InGaAlSb3 in P3m1
functional: PET-MAD-S 1.6 (machine-learned potential)
atomic volume: 31.1 Å3/atom

Ca3B2C4N4 in C2/m
functional: r2SCAN+rVV10
atomic volume: 14.3 Å3/atom

TiNbTa2Si8 in C222, superlattice with a 1 + 1 repeat
functional: PBE
atomic volume: 14.6 Å3/atom

Li2HgO2 in R-3
functional: r²SCAN
atomic volume: 13.3 Å3/atom

wurtzite CdS, biaxial ε∥ = +1.5%, (0001) plane
functional: MS2
atomic volume: 25.8 Å3/atom
experiment: unstrained CdS (P63mc): volume = 25.12 Å³/atom (diffraction)

ThPtP in I4_1md
functional: PBEsol
atomic volume: 19.9 Å3/atom

NiGa2 in P-3m1
functional: PBEsol
atomic volume: 13.8 Å3/atom

Mn2ScO4F in R-3m
functional: r2SCAN+U
atomic volume: 11.6 Å3/atom

CaZn2Sb2 in P-3m1
functional: PBEsol
atomic volume: 24.7 Å3/atom
experiment: volume = 25.50 Å³/atom (diffraction)

Hf2OsB2 in P4/mbm, spin polarization neglected
functional: PBE
atomic volume: 12.9 Å3/atom

Rb3Mn2Pd2F12 in Cm
functional: r2SCAN+U
atomic volume: 15.5 Å3/atom

cubic BAs in F-43m, biaxial ε∥ = -1.6%, (111) plane
functional: MS2
atomic volume: 13.2 Å3/atom
experiment: unstrained BAs (F-43m): volume = 13.63 Å³/atom (diffraction)

CdGeO3 ilmenite
functional: PBEsol
atomic volume: 11.4 Å3/atom
experiment: CdGeO3 (C2/c): volume = 12.98 Å³/atom (diffraction)

AlAg in P4/nmm
functional: PBEsol
atomic volume: 16.2 Å3/atom
experiment: AlAg (R-3m): volume = 17.18 Å³/atom (diffraction)

ZnGaAsBr in P6_3/mmc
functional: r2SCAN+rVV10
atomic volume: 24.6 Å3/atom

ScZrTe2 in P-3m1
functional: r2SCAN+rVV10
atomic volume: 24.4 Å3/atom